Computed values

Ni5Li4O10 in P-1, #2; r2SCAN+U; cell volume per atom: 8.8 A^3/atom
AlAuLi2Sb2 in I-42d, #122; HSE; cell volume per atom: 21.8 A^3/atom
GeSb2Te4 in R3m, #160, uniaxial strain ∥ [11-20]: +2.4%; r2SCAN+rVV10; cell volume per atom: 31.9 A^3/atom
CdMg2Br6 in P-31m, #162; r2SCAN+rVV10; cell volume per atom: 27.3 A^3/atom
Al5InAs3P3 in P3m1, #156; GGA-PBEsol; cell volume per atom: 22.4 A^3/atom
Hf2Ta2GeSi in P4mm, #99; PET-MAD-S 1.6 (machine-learned potential); cell volume per atom: 17.5 A^3/atom
In3PAs2 in P4/mmm, #123; HSE; cell volume per atom: 22.5 A^3/atom
Li4Rb2KCsTe4 in I4mm, #107, (001) plane strained biaxially by -1.5%; GGA-PBEsol; cell volume per atom: 31.0 A^3/atom
Zr2CrAsSe4 in P3m1, #156; r2SCAN+rVV10; cell volume per atom: 23.1 A^3/atom
C6H10Br2N2Pt in P21/c, #14, at 4 GPa; HSE06+D3; cell volume per atom: 9.7 A^3/atom; vs observed: C6H10Br2N2Pt (P21/c) at ambient pressure: volume = 12.18 Å³/atom (190 K, diffraction)
In3Zr4Hf2C3 in C2/c, #15; r²SCAN; cell volume per atom: 18.1 A^3/atom
Ca2Ba2Sb2Se in I4/mmm, #139; SevenNet-0 (machine-learned potential); cell volume per atom: 37.5 A^3/atom